First-principles data

With r²SCAN, we obtain for Co3Pt5 [P4/mmm] an avg. Bader vol. (Co) of 9.8 Å3 and an avg. Bader vol. (Pt) of 16.3 Å3. Calculations on n-type conduction in HfSe3 [P21/m] with PBEsol on HSE06 bands+SOC yield a charge-carrier drift mobility μ at a temperature of 300 K of 37 cm²/(V s), a weighted mobility (T = 300 K) of 64 cm²/(V s), a diffusion constant at 300 K of 0.96 cm²/s, a momentum relaxation time at 300 K of 8.1 fs, a percent of resistivity from LA and TA phonons (rounded to the nearest 5%) of 15 and a conductivity effective mass at 300 K of 0.39 m_0. Calculations on Ag2MnSiSe4 [I-42m] with r2SCAN+SOC yield a magnetocrystalline anisotropy K of 0.12 MJ/m³ and a magneto-crystalline anisotropy energy E_MCA of 0.15 meV per magnetic atom. Calculations on a neutral Ca vacancy in Ca3BN3 [P4/mmm] (site 2h at 0.5 0.5 0.28, Ca-rich) with r²SCAN yield an unrelaxed defect formation energy of 4.44 eV. With PET-OMat-S+D3(BJ) (machine-learned potential), we obtain for antiperovskite Sr3GeO [Pnma] (-2.4% uniaxial strain along [010]) an E(ε) − E(0) of 3.469 meV/atom and an applied uniaxial stress (σ > 0 for tension) of -1.940 GPa. With PET-OMAD-S+D3(BJ) (machine-learned potential), we obtain for NaAgSe [F-43m] an aggregate compressional wave velocity VP of 3.736 km/s, a polycrystalline transverse sound velocity of 1.863 km/s and a θD from the mean sound velocity of 225.5 K. With r²SCAN, we obtain for TaPd12Sn3 [P4/mmm] an electronic density of states N(EF) with SO coupling of 0.17 per eV per atom. Calculations on VPt3 [Pm-3m] (at 300 K) with r²SCAN yield a third-order anharmonic force in classically sampled thermal configurations as a percent of the harmonic force of 16, a four-phonon percentage of the total scattering rate of heat-carrying phonons of 7 and a Wigner coherence term as a percentage of total κL of 2. With r²SCAN, we obtain for YPd2Au [P4/mmm] a real part of the relative permittivity at 633 nm of 1.0 and an imaginary part of the dielectric function at 633 nm of 23. With r2SCAN+U, we obtain for SrMgCoF6 [P-31c] (at 300 K) a lattice thermal conductivity of 4.0 W/(m K), an isotope-pure lattice thermal conductivity (LTC) of 4.0 W/(m K), a κ_lat (grain size 100 nm) of 3.1 W/(m K), a thermal diffusivity α (lattice only) of 1.6 mm²/s, an isochoric volumetric heat capacity of 2.54 MJ/(m³ K) and a heat-capacity-weighted anharmonic linewidth-to-frequency ratio in percent of 2.8. With vdW-DF-cx, we obtain for Ti5NbC2N4 [P3m1] a DOS near EF (about ±0.4 eV) of 0.343 states/eV per atom. Calculations on HfSnS4 [P-3m1] with HSE06+D3(BJ) yield a calculated smallest direct gap of 2.556 eV. Calculations on GaSb [R-3m] with r2SCAN+rVV10 yield a hole effective mass mh* in the (001) plane of 0.29 m_0 and an effective hole mass along the crystallographic c axis of 0.14 m_0. When GaSb (F-43m) is measured, the hole mass is 0.28 mₑ (of the heavy holes) and the hole mass is 0.06 m_e (smallest effective mass). With r2SCAN+U, we obtain for ZnCo3Fe8O16 [P-4m2] an average electron effective mass of 1.60 m_0. Calculations on Nb2PdSi2 [Immm] (+1.5% uniaxial strain along [100]) with PBEsol yield a lowest optical-branch frequency at the BZ center (negative for an imaginary mode) of 116.3 cm⁻¹. Calculations on In4P2AsSb [Amm2] with PBEsol yield a Voigt–Reuss–Hill shear modulus of 26.64 GPa, an E_Hill of 69.00 GPa, a νH of 0.295 and an empirically predicted hardness HV of 4.023 GPa.